La2O2Fe2OS2 (anti-Sr2MnO2Mn2Sb2 type, tetragonal, I4/mmm, Z = 2, 300 K, powder X-ray diffraction) by measurement -> volume of the unit cell 292.4 Å³
NH9PbC5O2S (P21, Z = 2, 123 K, diffraction) by measurement -> volume of the unit cell 377.5 Å³
Ni3V2O8 (Cmce, 52 atoms per cell) by measurement -> volume of the unit cell 558.6 Å³
VCl3 (R-3, hexagonal axes, Z = 6, X-ray diffraction) by measurement -> volume of the unit cell 552.2 Å³
H2O (I41/amd, 24 atoms per cell, diffraction) by measurement -> volume of the unit cell 148.9 Å³
NbN (δ, cubic, Fm-3m, Z = 4) by measurement -> volume of the unit cell 84.6 Å³
KSn2Au4 (I-4c2, 28 atoms per cell, diffraction) by measurement -> volume of the unit cell 640.1 Å³
CoO (I4/mmm, Z = 2, diffraction) by measurement -> volume of the unit cell 38.34 Å³
SrMnGe (P4/nmm, 6 atoms per cell, diffraction) by measurement -> volume of the unit cell 145.4 Å³
K4CdAs2 (R-3m, hexagonal axes, Z = 3, diffraction) by measurement -> volume of the unit cell 806.9 Å³
CaGeO3 (P-1, Z = 6, diffraction) by measurement -> volume of the unit cell 429.3 Å³
C2NS2Cl3 (P212121, 32 atoms per cell, 193 K, diffraction) by measurement -> volume of the unit cell 668 Å³
SrMoO3 (cubic perovskite, Pm-3m, Z = 1) by measurement -> volume of the unit cell 62.86 Å³
AmSb (NaCl type, Fm-3m, 8 atoms per cell) by measurement -> volume of the unit cell 242.9 Å³
ScFe6Ge6 (HfFe6Ge6 type, P6/mmm, 13 atoms per cell) by measurement -> volume of the unit cell 179.7 Å³
MnS (wurtzite, P63mc, 4 atoms per cell, 298 K) by measurement -> volume of the unit cell 88.7 Å³
PrSi (Pnma, 8 atoms per cell, powder, X-ray diffraction) by measurement -> volume of the unit cell 192.3 Å³
Cr2Ge2Te6 (layered rhombohedral, R-3, hexagonal axes, 30 atoms per cell, hexagonal setting, powder XRD) by measurement -> volume of the unit cell 828.5 Å³
NbP (β, I41md, 8 atoms per cell) by measurement -> volume of the unit cell 127.3 Å³
MgB2 (hexagonal, P6/mmm, P6/mmm, 3 atoms per cell, powder, 300 K, diffraction) by measurement -> volume of the unit cell 29.04 Å³
CuAlS2 (chalcopyrite, I-42d, 16 atoms per cell) by measurement -> volume of the unit cell 297.1 Å³
TaAs (tetragonal I4_1md, I41md, 8 atoms per cell, 80 K, synchrotron powder XRD) by measurement -> volume of the unit cell 137.1 Å³
ErP (NaCl type, Fm-3m, 8 atoms per cell) by measurement -> volume of the unit cell 176.2 Å³
LaAgAs2 (P4/nmm, 8 atoms per cell, Guinier powder XRD) by measurement -> volume of the unit cell 179.6 Å³
BaLiAlF6 (P21/c, 36 atoms per cell, 296 K, diffraction) by measurement -> volume of the unit cell 462.4 Å³
ZnCO3 (R-3c, hexagonal axes, 30 atoms per cell, diffraction) by measurement -> volume of the unit cell 281.7 Å³
FeSO4 (Pnma, 24 atoms per cell, 293 K, diffraction) by measurement -> volume of the unit cell 283.4 Å³
Ti2InN (P63/mmc, 8 atoms per cell, powder XRD) by measurement -> volume of the unit cell 114.4 Å³
NiMnSb (C1_b, F-43m, Z = 4) by measurement -> volume of the unit cell 207.7 Å³
TbFeSi (PbFCl type, P4/nmm, Z = 2) by measurement -> volume of the unit cell 107.2 Å³
LaSn3 (Pm-3m, Z = 1, powder, 293 K, X-ray diffraction) by measurement -> volume of the unit cell 108.4 Å³
SrTmCuS3 (KZrCuS3 type, orthorhombic, Cmcm, Z = 4, single crystal, 300 K, Cmcm setting, single-crystal XRD) by measurement -> volume of the unit cell 510.5 Å³